When tetragonal Ba₂TlSbO₆ (space group I4/m) is calculated with HSE06 (remark: doubtful: the cell is unstable against strain in DFT), the Hill-averaged shear modulus G_H is 39.18 GPa, the isotropic Young's modulus in the Voigt–Reuss–Hill (VRH) scheme is 107.2 GPa, the elastic constant C11 is 222.0 GPa, the elastic constant C12 is 83.77 GPa, the elastic constant C13 is 102.9 GPa and the elastic constant C33 is 192.1 GPa.
We ran r2SCAN+rVV10 on Bi₂O₂S(110) on a GaAs(100) substrate and found that its work of separation is 0.622 J m⁻² and its minimum atom–atom distance between film and substrate is 1.87 angstrom.
When trigonal KPaV₂O₈ (space group P3̄m1) is calculated with r²SCAN, the d_NN(V–O) is 1.61 angstrom, the d_NN(Pa–O) is 2.16 angstrom and the d_NN(K–O) is 2.93 angstrom.
We ran r²SCAN on interstitial nitrogen (Nᵢ) in amorphous La₂Si₂O₇ (arithmetic mean over sites, Fermi level at E_V, with respect to molecular N₂) (remark: the same calculation in HSE06 failed its lab check; a learned potential made the glass) and found that its defect formation energy E_f in the +1 charge state is 1.37 eV, its defect formation energy E_f in the 0 charge state is 3.24 eV, its defect formation energy E_f in the -1 charge state is 5.49 eV, its defect formation energy E_f in the -2 charge state is 8.32 eV and its defect formation energy E_f in the -3 charge state is 10.27 eV.
We ran r2SCAN+rVV10 shifted to the HSE06 gap on monoclinic C₁₈H₁₄N₂O₂S₂ (space group P2₁/c) and found that its computed onset energy in excess of the band gap E_g is 0.00 eV, its direct absorption edge (α = 10 μm⁻¹) is 2.68 eV, its direct absorption coefficient at 589 nm is 0.00 per μm and its limiting efficiency of a 0.5-micrometre-thick solar cell based on the direct absorption spectrum is 8.2 %.
When monoclinic Tl₃BS₃ (space group P2₁/m) is calculated with r²SCAN, the average vibrational frequency of the thallium atoms is 42 cm⁻¹, the average vibrational frequency of the boron atoms is 613 cm⁻¹ and the average vibrational frequency of the sulfur atoms is 204 cm⁻¹.
We ran MACE-MPA-0 (machine-learned potential) on orthorhombic Rb₂InBi (space group Cmcm) and found that its lowest optical phonon frequency at Γ (imaginary shown as negative) is -66.26 cm⁻¹.
We ran r²SCAN on orthorhombic TiTa₂Rh₃ (space group Cmmm) and found that its ρλ figure of merit along the worst transport axis is 17.7 ×10⁻¹⁶ Ω m² and its transport spin polarization P_t is -1 %.
When tetragonal SrMnRuAs₂ (space group I4̄m2) is calculated with r2SCAN + SOC, the μ_orb of As (spins ∥ b) is 0.002 μ_B.
We ran r2SCAN+rVV10 on rhombohedral Ga₂S₃ (space group R3̄m) and found that its computed volume deformation potential of the minimum direct band gap is 1.50 eV and its hydrostatic bulk modulus is 35.6 GPa. In the lab, Ga2S3 (Cc) shows a bulk modulus of 49 GPa (powder, high-pressure X-ray diffraction data of Lai et al.).
We ran r2SCAN with HSE06 band edges on a nitrogen atom occupying an oxygen lattice site (NO) in monoclinic Ca₂PtSnO₆ (space group P2₁/c) (on the 4e position, fractional coordinates 0.14, 0.2, 0.45) and found that its acceptor ionization energy (0/−) is 1.85 eV and its trap depth E_c − E_t (0/−) is 0.91 eV.
When a mercury-site vacancy (VHg) in rhombohedral HgCdSeS (space group R3m) is calculated with DD-RSH-CAM (remark: further charges may be stable), the trap level E_t − E_v (2+/0) is 0.45 eV, the trap depth E_c − E_t (2+/0) is 0.47 eV, the trap level E_t − E_v (0/2−) is 0.61 eV and the trap depth E_c − E_t (0/2−) is 0.30 eV.
We ran r2SCAN and r2SCAN+rVV10 on monoclinic ZnIn₂Se₂S₂ (space group C2) and found that its largest linear electro-optic coefficient is 4.30 pm/V, its largest EO figure of merit n³r is 69.0 pm/V and its largest electro-optic n³r normalised to the permittivity along the field is 7.11 pm/V.
When monoclinic BaBi₂O₄ (space group C2/m) (at 6 GPa) is calculated with r2SCAN+D3(BJ)-ATM, the cell volume per atom is 16.8 Å³/atom.
When cubic BaBi₄Cu₃O₁₂ (space group Im3̄) is calculated with r2SCAN+U, the V_zz at the Ba nucleus is 0.00 ×10²¹ V/m², the V_zz at the Bi nucleus is -1.92 ×10²¹ V/m², the bismuth electric field gradient (EFG) asymmetry parameter is 0.00, the magnitude of the Bi quadrupole coupling constant is 19.6 MHz, the maximum bismuth nuclear quadrupole resonance (NQR) frequency is 3.26 MHz and the V_zz at the Cu nucleus is -7.42 ×10²¹ V/m².
When triclinic Cs₂Sb₂O₅ (space group P1) is calculated with r2SCAN shifted to the HSE06 gap, the n (λ = 589 nm, E nearly ⊥ ab) is 1.78, the refractive index for 589 nm light polarised at an angle of 28° to the b-axis is 1.80 and the refractive index at 589 nm in a direction 5° from the a axis is 1.86.
We ran r2SCAN with HSE06 band edges on interstitial zirconium (Zrᵢ) in rhombohedral K₂Zr(BO₃)₂ (space group R3̄m) (remark: further charges may be stable) and found that its trap level E_t − E_v (+/0) is 4.78 eV and its donor ionization energy (+/0) is 0.52 eV.
When La2AuGa10 (space group I4/mmm) is calculated with r²SCAN, the stiffness coefficient c11 is 102 GPa, the stiffness coefficient c12 is 76.0 GPa, the stiffness coefficient c13 is 53.7 GPa, the stiffness coefficient c33 is 140 GPa, the stiffness coefficient c44 is 52.5 GPa and the stiffness coefficient c66 is 38.1 GPa.
When holes in CuMgVO4 (space group Cmcm) is calculated with HSE06 + SOC, the (PF/τ)_max (300 K) is 30 ×10¹⁰ W/(m K² s), the (PF/τ)_max (600 K) is 45 ×10¹⁰ W/(m K² s) and the (PF/τ)_max (900 K) is 48 ×10¹⁰ W/(m K² s).
We ran r²SCAN on a (213̄0) slab of hexagonal ScHf (space group P6̄m2) and found that its surface energy γ is 1.70 J m⁻².
When In2SbP (space group I-42d) is calculated with r2SCAN+rVV10, the constant-volume specific heat capacity at 298 K is 0.244 J/g·K.
We ran r²SCAN on a (110) slab of tetragonal ordered NbW₀.₂₅Mo₀.₇₅ (space group P4/mmm) (Nb₄WMo₃-terminated, with Nb₄WMo₃ beneath) and found that its azimuthally averaged tensile surface stress is 3.9 N/m.
When amorphous ZrPdN (atomic ratio Zr:Pd:N = 66:21:13) is calculated with r²SCAN (remark: a learned potential made the glass; not converged), the Seebeck coefficient at 300 K is 2.6 μV/K.
We ran r2SCAN+rVV10 on orthorhombic C₄H₇ClN₂Na₂O₄S (space group Imma) and found that its d_NN(H–Cl) is 2.21 angstrom and its d_NN(Na–O) is 2.35 angstrom.